Ga2Te2S (space group Cc) by r2SCAN+rVV10 => entropy of lattice vibrations at 50 K 33.0 J/(mol K), entropy of lattice vibrations at 100 K 78.0 J/(mol K), entropy of lattice vibrations at 200 K 145.5 J/(mol K), entropy of lattice vibrations at 298 K 190.5 J/(mol K), entropy of lattice vibrations at 600 K 275.0 J/(mol K), entropy of lattice vibrations at 1000 K 338.0 J/(mol K)
FePd2Se2 (space group Ibam) by r²SCAN => energy above the hull (EAH) 90 meV per atom, E_coh 3.84 eV atom⁻¹, density of states at the Fermi energy 0.47 per eV per atom, bare Sommerfeld coefficient 5.60 mJ/(mol K²), mass per unit volume 8.49 g/cm^3
L12 PtPd3 (space group Pm-3m) by PBEsol+DMFT => electronic specific heat coefficient C_el/T 17.280 mJ/(mol K²)
PdPtBi2O8 (space group P2/m), on the lattice of NiPtBi2O8 by PBEsol+DMFT => electronic specific heat coefficient C_el/T 17.98 mJ/(mol K²)
CaCoP (space group P4/nmm) by r2SCAN+rVV10 => energy above the hull (EAH) 97 meV per atom, E_coh 4.41 eV atom⁻¹, density of states at the Fermi energy 0.47 per eV per atom, bare Sommerfeld coefficient 3.30 mJ/(mol K²), mass per unit volume 3.85 g/cm^3
CrPd4Au (space group Pmmm) by r²SCAN => energy above the hull (EAH) 22 meV per atom, E_coh 4.01 eV atom⁻¹, density of states at the Fermi energy 1.01 per eV per atom, bare Sommerfeld coefficient 14.34 mJ/(mol K²), mass per unit volume 12.27 g/cm^3, ΔE_f with SOC -0.126 eV atom⁻¹
NaCrSe2 (space group R-3m) by r²SCAN => entropy of lattice vibrations at 50 K 10.8 J/(mol K), entropy of lattice vibrations at 100 K 41.6 J/(mol K), entropy of lattice vibrations at 200 K 95.2 J/(mol K), entropy of lattice vibrations at 298 K 131.6 J/(mol K), entropy of lattice vibrations at 600 K 199.2 J/(mol K), entropy of lattice vibrations at 1000 K 250.0 J/(mol K)
amorphous Ge25Ga12Se63 by r2SCAN+rVV10 (remark: a learned potential made the glass) => S_vib at T = 300 K 4.68 k_B per atom, phonon zero-point energy 28.5 meV per atom
CaSO4 (space group I4_1/amd) by PET-OMAD-S (machine-learned potential) => lowest optical-branch frequency at the BZ center (negative for an imaginary mode) 78.59 cm^-1, coefficient of linear expansion at 300 K averaged over the three principal axes 11.54 ×10⁻⁶ K⁻¹, linear thermal expansion coefficient perpendicular to the c axis at 300 K 12.16 ×10⁻⁶ K⁻¹, CTE ∥ c at 300 K 10.30 ×10⁻⁶ K⁻¹, Grüneisen coefficient at a temperature of 300 K 1.104, Cp (300 K) 101.22 J/(mol K); vs experimental value: CaSO4 (Cmcm): linear thermal expansion coefficient 12.3 10⁻⁶/K (295 K, high-temperature X-ray powder diffraction), linear thermal expansion coefficient 16 10⁻⁶/K (293 to 873 K), heat capacity 99.72 J/(mol K) (298.15 K, evaluated compilation)
a-Al0.51Si0.2Y0.15La0.14O1.6 by r2SCAN+rVV10 (remark: a learned potential made the glass) => S_vib at T = 300 K 1.97 k_B per atom, phonon zero-point energy 84.1 meV per atom
CaCuZn2 (space group Cmcm) by r²SCAN => energy above the hull (EAH) 22 meV per atom, E_coh 2.47 eV atom⁻¹, density of states at the Fermi energy 0.41 per eV per atom, bare Sommerfeld coefficient 3.84 mJ/(mol K²), mass per unit volume 5.28 g/cm^3
CaY4S7 (space group Cm) by r²SCAN => constant-volume heat capacity at 50 K 66 J/(mol K), constant-volume heat capacity at 100 K 164 J/(mol K), constant-volume heat capacity at 200 K 251 J/(mol K), constant-volume heat capacity at 298 K 275 J/(mol K), constant-volume heat capacity at 600 K 293 J/(mol K), constant-volume heat capacity at 1000 K 298 J/(mol K)
Zr3Ni (space group P4/mmm) by PBEsol+DMFT => electronic specific heat coefficient C_el/T 7.700 mJ/(mol K²)
Na3Ag4F8 (space group C2/m) by r²SCAN => energy above the hull (EAH) 48 meV per atom, E_coh 3.32 eV atom⁻¹, density of states at the Fermi energy 0.51 per eV per atom, bare Sommerfeld coefficient 18.0 mJ/(mol K²), mass per unit volume 5.03 g/cm^3
CrFe4Rh (space group F-43m) by r²SCAN => energy above the hull (EAH) 134 meV per atom, E_coh 4.57 eV atom⁻¹, density of states at the Fermi energy 0.51 per eV per atom, bare Sommerfeld coefficient 7.14 mJ/(mol K²), mass per unit volume 8.23 g/cm^3
AgCuO2 (space group P2_1/c), +5.4% shear strain between [100] and [010] by PBEsol+DMFT => electronic specific heat coefficient C_el/T 3.840 mJ/(mol K²)
Pt6AuGa (space group P4/mmm) by r²SCAN => energy above the hull (EAH) 55 meV per atom, E_coh 5.23 eV atom⁻¹, density of states at the Fermi energy 1.03 per eV per atom, bare Sommerfeld coefficient 19.36 mJ/(mol K²), mass per unit volume 19.41 g/cm^3, ΔE_f with SOC -0.170 eV atom⁻¹
Hf3Fe8Sn (space group R3m) by r²SCAN => energy above the hull (EAH) 0.0 meV per atom, E_coh 5.17 eV atom⁻¹, density of states at the Fermi energy 0.38 per eV per atom, bare Sommerfeld coefficient 10.7 mJ/(mol K²), mass per unit volume 10.55 g/cm^3, ΔE_f with SOC -0.204 eV atom⁻¹
Cr2NiGe (space group P4/mmm) by PBEsol+DMFT => electronic specific heat coefficient C_el/T 10.244 mJ/(mol K²)
GaRhO4 (space group P21/c) by r²SCAN => energy above the hull (EAH) 96 meV per atom, E_coh 4.53 eV atom⁻¹, density of states at the Fermi energy 0.11 per eV per atom, bare Sommerfeld coefficient 1.50 mJ/(mol K²), mass per unit volume 6.39 g/cm^3
Y2W4Al3C3 i-MAX phase by r²SCAN => energy above the hull (EAH) 0.0 meV per atom, E_coh 6.50 eV atom⁻¹, density of states at the Fermi energy 0.49 per eV per atom, bare Sommerfeld coefficient 13.8 mJ/(mol K²), mass per unit volume 9.53 g/cm^3, ΔE_f with SOC -0.347 eV atom⁻¹
CeAgPb (space group P63mc) by r²SCAN => energy above the hull (EAH) 0.0 meV per atom, E_coh 3.76 eV atom⁻¹, density of states at the Fermi energy 0.04 per eV per atom, bare Sommerfeld coefficient 0.27 mJ/(mol K²), mass per unit volume 9.41 g/cm^3, ΔE_f with SOC -0.551 eV atom⁻¹
Nb2Se5 (space group C2/m) by PBEsol+DMFT => electronic specific heat coefficient C_el/T 1.456 mJ/(mol K²)
Pd8In2Se (space group Immm) by r²SCAN => energy above the hull (EAH) 56 meV per atom, E_coh 4.04 eV atom⁻¹, density of states at the Fermi energy 0.42 per eV per atom, bare Sommerfeld coefficient 10.8 mJ/(mol K²), mass per unit volume 10.64 g/cm^3